{"formula": "Gd₂MgGeO₆", "sg": "P2₁/c, monoclinic", "xc": "DFT (r2SCAN)", "maximum local magnetic moment [μ_B]": 6.86, "volume magnetization μ0M [T]": 0.00, "energy gain of the FM state over the most stable alternative spin configuration [meV per magnetic atom]": -2}
{"formula": "C54 TiSi₂", "sg": "Fddd, orthorhombic", "case": "+2.4% uniaxial strain along [100]", "xc": "DFT (r2SCAN)", "lattice parameter a [Å]": 4.891, "lattice parameter b [Å]": 8.222, "cell parameter along the c axis [Å]": 8.482, "D_calc [g/cm³]": 4.052, "average nearest-neighbor distance [Å]": 2.534, "shortest Si nearest-neighbour distance [Å]": 2.527, "measured": "TiSi2 (Fddd): a = 4.8, b = 8.27, c = 8.55 Å (quoted from Rosenkranz and Frommeyer, on the paper's own axes); unstrained TiSi2 (orthorhombic, Fddd): density 4150 kg/m³, or 4.15 g/cm³"}
{"formula": "Al₂(B₃O₇)(OH)", "sg": "Pnma, orthorhombic", "case": "(100) face, terminated by H (out of O₃H) over O, 2 Al, 2 O, 3 O (out of O₃H) and 2 O, from the bulk band edges", "xc": "DFT (r2SCAN)", "E_vac − E_VBM [eV]": 7.33}
{"formula": "Bi₂In₂Sb₂Te₉", "sg": "Cm, monoclinic", "case": "2D form, 2 layers", "xc": "DFT (r2SCAN)", "remark": "doubtful", "surface electron affinity (EA) [eV]": 4.88}
{"formula": "La₄Sc₄Ge₄CN", "sg": "Cmmm, orthorhombic", "case": "+0.8% uniaxial strain along [100]", "xc": "SG4", "near-Fermi-level density of states (DOS, window half-width ≈ 0.4 eV) [states/eV per atom]": 0.504}
{"formula": "ZnMn₃O(PO₄)₃", "sg": "P2₁/m, monoclinic", "xc": "r2SCAN+U shifted to the HSE06 gap", "refractive index for 589 nm light polarised at an angle of 40° to the a-axis": 1.83, "refractive index (589 nm, 49° from c)": 2.02, "refractive index for 589 nm light polarised parallel to the b-axis": 2.20}
{"formula": "SrBe₂AsP", "sg": "I4mm, tetragonal", "xc": "DFT (r2SCAN)", "convex hull distance ΔE_hull [meV/atom]": 4, "cohesive energy (E_coh) [eV per atom]": 3.91, "D_calc [g/cm³]": 3.98}
{"formula": "YGeF₇", "sg": "P2₁, monoclinic", "xc": "DFT (r2SCAN)", "convex hull distance ΔE_hull [meV/atom]": 11, "cohesive energy (E_coh) [eV per atom]": 5.05, "D_calc [g/cm³]": 4.08}
{"formula": "MgBe₂N₂", "sg": "P-3m1, trigonal", "case": "(0001) face, terminated by Be over N", "xc": "DFT (r2SCAN)", "calculated surface band gap [eV]": 3.55}
{"formula": "ordered Mg₀.₄Cd₀.₄Hg₀.₂Te", "sg": "R3m, rhombohedral", "case": "-3.6% biaxial strain in the (0001) plane, other dimensions held", "xc": "hybrid DFT (HSE06)", "remark": "without LO-TO splitting", "highest Γ-point phonon frequency [cm^-1]": 299}
{"formula": "Ba₅In₄Sn₄Br₂", "sg": "R-3m, rhombohedral", "xc": "r2SCAN+rVV10", "cell volume per atom [Å3/atom]": 34.8}
{"formula": "C2/c Ba2ZnO3(001) on R-3m CaCN2(01-12)", "xc": "r2SCAN+rVV10", "work of separation [J m-2]": 1.02, "d_min (film–substrate) [Å]": 2.19, "interface dipole barrier [eV]": -0.61}
{"formula": "Sr₂PbO₄", "sg": "Pbam, orthorhombic", "case": "at 300 K", "xc": "DFT (r2SCAN)", "phonon frequency below which 50% of the heat is carried [cm^-1]": 52, "phonon frequency below which 90% of the heat is carried [cm^-1]": 143}
{"formula": "Zr₃TaS₈", "sg": "R-3m, rhombohedral", "xc": "r2SCAN+rVV10", "interband imaginary permittivity ε″ at 0.5 eV": 2.9, "interband imaginary permittivity ε″ at 0.75 eV": 0.62, "interband imaginary permittivity ε″ at 1 eV": 0.08, "interband imaginary permittivity ε″ at 1.25 eV": 0.02, "interband imaginary permittivity ε″ at 1.5 eV": 0.29, "interband imaginary permittivity ε″ at 2 eV": 5.1}
{"formula": "Fd-3m HfW2(100) on Fd-3m Si(100)", "xc": "r2SCAN+rVV10", "remark": "this method failed a lab check: work of separation", "work of separation [J m-2]": 4.42}
{"formula": "cubic ScSb(100)/cubic MnS(100) stack", "xc": "r2SCAN+rVV10 with HSE06 band edges", "remark": "this method failed a lab check: a barrier's change between two metals on one substrate", "Schottky barrier height for electrons [eV]": 1.54, "Schottky barrier height for holes [eV]": 1.28}
{"formula": "CaGdPTe", "sg": "R3m, rhombohedral", "xc": "HSE12", "effective mass of electrons [m0]": 0.31}
{"formula": "ordered LaPd₂Sn₀.₅Ge₁.₅", "sg": "P-4m2, tetragonal", "xc": "DFT (r2SCAN)", "bulk modulus [GPa]": 112}
{"formula": "amorphous TiO2", "case": "Au on Ti's site, mean over sites", "xc": "DFT (r2SCAN)", "remark": "the same calculation in HSE06 failed its lab check; a learned potential made the glass", "transition level ε(0/−1) measured from the VBM [eV]": 0.58, "transition level ε(−1/−2) measured from the VBM [eV]": 2.16, "transition level ε(−2/−3) measured from the VBM [eV]": 1.62, "transition level ε(−1/−3) measured from the VBM [eV]": 1.89}
{"formula": "Cr₂Fe₅SiB₂", "sg": "P4/mbm, tetragonal", "xc": "DFT (r2SCAN)", "volume magnetization μ0M [T]": 0.23, "spin polarisation at the Fermi level [%]": 89}
{"formula": "AgW(PO4)2", "sg": "C2/m", "xc": "r2SCAN+U", "effective mass of electrons [m0]": 2.40}
{"formula": "Th₂As₃S", "sg": "Pmma, orthorhombic", "xc": "r2SCAN+rVV10, for the best-conducting or the mean polarisation", "remark": "above a zero of ε1 at 1.82 eV that is too damped to count", "lowest plasmon energy (best-conducting or mean polarization) [eV]": 17.02}
{"formula": "SrTeS₃", "sg": "Pna2₁, orthorhombic", "xc": "r2SCAN+rVV10", "mean Bader basin volume V_Bader of Sr [Å³]": 19.4, "mean Bader basin volume V_Bader of Te [Å³]": 21.4, "mean Bader basin volume V_Bader of S [Å³]": 30.8}
{"formula": "Au2ZrSn", "sg": "I4/mmm", "xc": "DFT (r2SCAN)", "N(EF) including spin-orbit coupling [per eV per atom]": 0.41}
{"formula": "NaEuBO₃", "sg": "C2/m, monoclinic", "xc": "DFT (r2SCAN)", "convex hull distance ΔE_hull [meV/atom]": 0.0, "cohesive energy (E_coh) [eV per atom]": 5.71, "D_calc [g/cm³]": 5.36}
{"formula": "ZrNi4Ga", "sg": "F-43m", "case": "Cd substituting for Ga, 1 in 4", "xc": "DFT (LDA)", "near-Fermi-level density of states (DOS, window half-width ≈ 0.4 eV) [states/eV per atom]": 0.809}
{"formula": "BaFe(PO₄)₂", "sg": "C2/m, monoclinic", "xc": "r2SCAN+U", "O 2p orbital occupancy per atom": 5.0, "mean energy of the filled oxygen 2p states measured from the Fermi level [eV]": -2.76}
{"formula": "BaIrSn", "sg": "C2/m, monoclinic", "xc": "DFT (r2SCAN)", "Sn 5p orbital occupancy per atom": 3.2, "mean energy of the filled tin 5p states measured from the Fermi level [eV]": -2.46}
{"formula": "ordered In₀.₇₅Ga₁.₂₅O₃", "sg": "Ia-3d, cubic", "xc": "DFT (r2SCAN)", "cell volume per atom [Å3/atom]": 11.1}
{"formula": "La₅Al", "sg": "C2/m, monoclinic", "xc": "DFT (r2SCAN)", "cell volume per atom [Å3/atom]": 35.0}
{"formula": "CuAg₃Au₄", "sg": "I4/mmm, tetragonal", "xc": "DFT (r2SCAN)", "real permittivity ε′ at 633 nm": -13, "absorptive part ε2 of the complex permittivity for 633 nm light": 2.9}
{"formula": "Ti0.1Zr0.9S3", "sg": "P21/m", "case": "random alloy", "xc": "hybrid DFT (HSE06)", "calculated band gap with SOC [eV]": 1.90, "calculated min. direct gap [eV]": 1.94, "calculated band-gap bowing [eV]": 0.12}